Calculated properties

| formula | space group | system | method | result | measured |
|---|---|---|---|---|---|
| Ti5Al2C3 | R-3m | - | r2SCAN+DMFT at 600 K with a fixed double counting, paramagnetic | paramagnet's gap by DMFT 0.0 eV; mass enhancement by DMFT 1.11; electronic heat capacity coefficient γ by DMFT, per formula unit 7.5 mJ/(mol K²); largest instantaneous local moment along one axis by DMFT 1.54 μB; paramagnet's largest lasting local moment along one axis by DMFT 0.04 μB | - |
| FeZrSi | Pnma | - | PBEsol+DMFT at 600 K with a fixed double counting, paramagnetic | paramagnet's gap by DMFT 0.0 eV; mass enhancement by DMFT 2.91; electronic heat capacity coefficient γ by DMFT, per formula unit 35.9 mJ/(mol K²); largest instantaneous local moment along one axis by DMFT 2.11 μB; paramagnet's largest lasting local moment along one axis by DMFT 1.36 μB | - |
| FeCr₂P₃ | Pnma | double counting: fixed, bands: pbesol, kelvin: 600 | PBEsol+DMFT at 600 K with a fixed double counting, paramagnetic | paramagnet's gap by DMFT 0.0 eV; mass enhancement by DMFT 1.92; electronic heat capacity coefficient γ by DMFT, per formula unit 34.1 mJ/(mol K²); paramagnet's largest lasting local moment along one axis by DMFT 0.96 μB; largest instantaneous local moment along one axis by DMFT 2.19 μB | - |
| Ti2MoFe6 | R-3m | double counting: fixed, bands: pbesol, kelvin: 600 | PBEsol+DMFT at 600 K with a fixed double counting, paramagnetic | paramagnet's gap by DMFT 0.0 eV; mass enhancement by DMFT 1.62; electronic heat capacity coefficient γ by DMFT, per formula unit 54.0 mJ/(mol K²); paramagnet's largest lasting local moment along one axis by DMFT 0.60 μB; largest instantaneous local moment along one axis by DMFT 1.89 μB | - |
| Hf2TiC3 | P-3m1 | - | r2SCAN+DMFT at 600 K with a fixed double counting, paramagnetic | paramagnet's gap by DMFT 0.0 eV; mass enhancement by DMFT 1.02; electronic heat capacity coefficient γ by DMFT, per formula unit 1.8 mJ/(mol K²); instantaneous local moment by DMFT 1.454 μB; lasting local moment by DMFT 0.06 μB | - |
| HfMnB4 | Pbam | double counting: fixed, bands: r2scan, kelvin: 600 | r2SCAN+DMFT at 600 K with a fixed double counting, paramagnetic | paramagnet's gap by DMFT 0.0 eV; mass enhancement by DMFT 1.26 | - |
| MgVO3 | Cmcm | double counting: following, kelvin: 600 | r2SCAN+DMFT at 600 K, paramagnetic | paramagnet's gap by DMFT 1.75 eV; paramagnet's largest lasting local moment along one axis by DMFT 1.01 μB; largest instantaneous local moment along one axis by DMFT 1.57 μB | - |
| Al₃Mn₄Ta₂C₃ | Cmcm | double counting: fixed, bands: r2scan, kelvin: 600 | r2SCAN+DMFT at 600 K with a fixed double counting, paramagnetic | paramagnet's gap by DMFT 0.0 eV; paramagnet's largest lasting local moment along one axis by DMFT 0.52 μB; largest instantaneous local moment along one axis by DMFT 1.99 μB | - |
| V₄Ti₃Zn₉N₁₆ | P-4 | double counting: following, bands: pbesol, kelvin: 600 | PBEsol+DMFT at 600 K, paramagnetic | paramagnet's gap by DMFT 0.0 eV; mass enhancement by DMFT 1.30; electronic heat capacity coefficient γ by DMFT, per formula unit 46.9 mJ/(mol K²); paramagnet's largest lasting local moment along one axis by DMFT 0.30 μB; largest instantaneous local moment along one axis by DMFT 1.60 μB | - |
| FeThSi | P4/nmm | double counting: fixed, bands: pbesol, kelvin: 600 | PBEsol+DMFT at 600 K with a fixed double counting, paramagnetic | paramagnet's gap by DMFT 0.0 eV; mass enhancement by DMFT 1.22; electronic heat capacity coefficient γ by DMFT, per formula unit 8.8 mJ/(mol K²); paramagnet's largest lasting local moment along one axis by DMFT 0.27 μB; largest instantaneous local moment along one axis by DMFT 1.72 μB | - |
| IrFe₃Ba₂As₄ | Ibam | - | r2SCAN+DMFT at 600 K with a fixed double counting, paramagnetic | paramagnet's gap by DMFT 0.0 eV; largest instantaneous local moment along one axis by DMFT 2.23 μB; paramagnet's largest lasting local moment along one axis by DMFT 1.37 μB | - |
| Mo₈Ni₃N₁₂ | R-3 | - | r2SCAN+DMFT at 600 K with a fixed double counting, paramagnetic | paramagnet's gap by DMFT 0.0 eV; largest instantaneous local moment along one axis by DMFT 1.67 μB | - |
| CoSn-type iron monostannide | - | - | r2SCAN+DMFT at 600 K with a fixed double counting, paramagnetic | paramagnet's gap by DMFT 0.0 eV; largest instantaneous local moment along one axis by DMFT 2.19 μB; paramagnet's largest lasting local moment along one axis by DMFT 1.53 μB | band gap = 0 eV (metallic, no gap) |